First-principles data

crystal  symmetry  case  theory  mean atomic volume [Å³/atom]  experimental value
SnPb$_4$Se$_5$  R$\bar{3}$m  -  PET-OMAD-S (machine-learned potential)  28.0  -
CaSiF6  No. 148  -  r2SCAN  13.5  -
Cs$_3$KTe$_2$O$_6$  P$\bar{3}$m1  -  r2SCAN+rVV10  24.0  -
GaIr$_2$Lu  Cmcm  -  r2SCAN  17.0  -
WSb$_2$O$_6$  Fmm2  -  r2SCAN+D4  13.9  WSb2O6 (P-1): volume 14.04 Å³/atom (295 K, diffraction)
Li3Co5O8  R-3m  -  r2SCAN+U  8.8  -
KYPt2As2  P63/mmc  -  r2SCAN  23.4  -
IrMg$_2$H$_6$  Fm$\bar{3}$m  -  r2SCAN  8.1  -
BiBa$_3$O$_3$Br$_3$  Pnma  -  r2SCAN+rVV10  27.2  -
Rb2AuIrBr6  Fm-3m  -  r2SCAN+rVV10  29.1  -
Ga$_2$Hg$_3$Te$_5$Cl$_2$  Amm2  -  vdW-DF-cx  31.7  -
Ga$_4$BAs$_2$Sb$_3$  R3m  -  PBE  25.1  -
CaLiSb  Pnma  -  r2SCAN+rVV10  24.2  -
PbPt$_2$Pd$_5$  P4/mmm  -  PBE  16.3  -
VI2  Pnma  -  PBE+D3  29.6  -
BAlN$_2$  Pmc2$_1$  -  PBEsol  8.0  -
WSiC2  P-4m2  -  PBE  12.0  -
CuMgI3  P-3m1  -  r2SCAN+rVV10  31.0  -
w-BN  -  ε$_{biax}$ = -1% in the (10$\bar{1}$0) plane  PET-OMat-S (machine-learned potential)  5.9  unstrained BN (F-43m): volume 5.91 Å³/atom (diffraction)
B1 LiCl  -  ε$_{biax}$ = -3% in the (110) plane  PBEsol  15.5  unstrained LiCl (Fm-3m): volume 17.00 Å³/atom (diffraction)
HgCsSb  P2$_1$3  -  PBEsol  38.6  -
VTaGe  P3m1  -  LDA  15.7  -
FeKO$_2$  I$\bar{4}$2d  -  r2SCAN+U  15.8  FeKO2 (Pbca): volume 15.55 Å³/atom (diffraction)
BiO$_4$I  Pca2$_1$  -  r2SCAN  15.1  volume 14.96 Å³/atom (296 K, diffraction)